Simulation summary

At the r2SCAN meta-GGA level, VCr5Si2 (P-4m2) shows a net spin moment of 0.0 μB/atom.
According to r2SCAN+D4, Si-II has a volume of 15 A^3/atom. In the lab, Si (Fd-3m) shows a volume of 20.02 Å³/atom (298 K, diffraction).
According to r2SCAN meta-GGA, AlVO4 (Cmcm) (remark: without LO-TO splitting) has an ω_max(Γ) of 989 cm^-1.
According to HSE06 hybrid DFT, aluminum at the indium position (AlIn) in c-In2O3 (Wyckoff position 8a (0, 0, 0)) has a trap level E_t − E_v (2+/0) of 0.46 eV and a trap depth E_c − E_t (2+/0) of 2.14 eV.
At the r2SCAN meta-GGA level, the (11-20) surface of ScInO (R-3m) (10.3 Å film) shows a DOS near E_F (about ±0.2 eV) of 0.300 states/eV per atom.
At the HSE06 hybrid DFT level, CsFeSbF6 (P1) shows a theoretical energy band gap of 4.1 eV.
According to r2SCAN meta-GGA, La2Ni2Zn15 (R-3m) has a lightness in the CIE L*a*b* color space of 84, a color coordinate a* of -1, a CIELAB b* of 3 and a C* of 4.
According to r2SCAN meta-GGA, Sr2Mg3H10 (C2/m) has an energy above the hull (EAH) of 1 meV/atom, an E_coh of 2.58 eV per atom and a ρ of 2.50 g/cm³.
According to HSE06 with spin–orbit coupling, CB electrons in PtS4F (P-1) has a Seebeck coefficient at 900 K and a carrier concentration of 1e+18 cm⁻³ of -768 μV/K, a Seebeck coefficient at 900 K and a carrier concentration of 1e+19 cm⁻³ of -570 μV/K, a Seebeck coefficient at 900 K and a carrier concentration of 1e+20 cm⁻³ of -373 μV/K and a Seebeck coefficient at 900 K and a carrier concentration of 1e+21 cm⁻³ of -184 μV/K.
At the r2SCAN+U+rVV10 level, inverse spinel NiGa2O4 (Imma) shows a net spin moment of 0.0 μB/atom.
According to r2SCAN+rVV10, 73.4SnO2-14.6Al2O3-12In2O3 glass (mol%) (remark: a learned potential made the glass) has an average Born effective charge of Al of 2.96 e, an average Born effective charge of In of 3.35 e, an average Born effective charge of O of -2.06 e and an average Born effective charge of Sn of 4.09 e.
At the r2SCAN+rVV10 level, C8H3Cl2CuNO4 (P21/c) shows a ratio of bulk modulus to shear modulus of 2.12, a longitudinal wave velocity of 4.34 km/s, a shear wave velocity of 2.33 km/s, an average speed of sound of 2.60 km/s, a Debye temperature θ_D of 331 K and a κ_L,min of 0.92 W/(m·K).
According to r2SCAN with HSE06's shift, Ge32Se68 glass (remark: a learned potential made the glass) has a refractive index n at λ = 1550 nm of 2.484.
According to rVV10, SnPt2S2Se4 (C2) has a formation energy of -0.4 eV per atom.
According to r2SCAN+rVV10, amorphous Hf82Zr10La8 oxide (remark: a learned potential made the glass) has an optical relative permittivity ε_opt of 4.45 and a static dielectric constant of 22.0.
At the HSE06 hybrid DFT level, Te vacancy in TeSe5 (C2) (remark: From another starting structure this defect rearranged the whole cell, so a lower form exists, its energies are upper limits, and its levels may be wrong) shows a trap level E_t − E_v (1-/2-) of 0.70 eV and a trap depth E_c − E_t (1-/2-) of 0.68 eV.
According to r2SCAN+rVV10, CdGa4Sb4S (R3m) has a formation energy of -0.3 eV per atom.
According to HISS, Ca2BiSb2 (Immm) has a DOS near E_F (about ±0.2 eV) of 0.322 states/eV per atom.
At the PBEsol+DMFT at 600 K with U = 10.4 eV, J = 1.23 eV and a fixed double counting level, Co2CuGe2 (P3m1) (u: 10.4, j: 1.23, double counting: fixed, bands: pbesol, kelvin: 600) shows a DMFT magnetic-ion character of the band-edge states (lesser of the two edge values, 0 if there is no gap or a broad band defines it) of 0.00 %.
According to r2SCAN meta-GGA, Ho3Cu4Si4 (Immm) (remark: metallic, and in good metals electrons carry most of the heat) has a ratio of bulk modulus to shear modulus of 1.38, a longitudinal wave velocity of 5.42 km/s, a shear wave velocity of 3.29 km/s, an average speed of sound of 3.63 km/s, a Debye temperature θ_D of 426 K and a κ_L,min of 1.0 W/(m·K).
According to r2SCAN+rVV10 with HSE06 band edges, tetragonal Ca4As2O(001) on a chalcopyrite silver indium telluride (001) substrate has a VBM of Ca4As2O relative to AgInTe2 of 0.0710 eV and a CBM of Ca4As2O relative to AgInTe2 of 1.13 eV.
According to r2SCAN meta-GGA, BeHgS2 (Cm) (+1.5% (001) biaxial strain, out-of-plane dimension fixed) (remark: without LO-TO splitting) has an ω_max(Γ) of 529 cm^-1.
At the r2SCAN+rVV10 level, TlHgICl2 (P21/m) shows a theoretical energy band gap of 2.8 eV.
At the r2SCAN meta-GGA level, ZnMoO4 (C2/m) shows a ρ of 4.66 g/cm³. Measurements on ZnMoO4 (P-1) find a density of 4.34 g/cm³.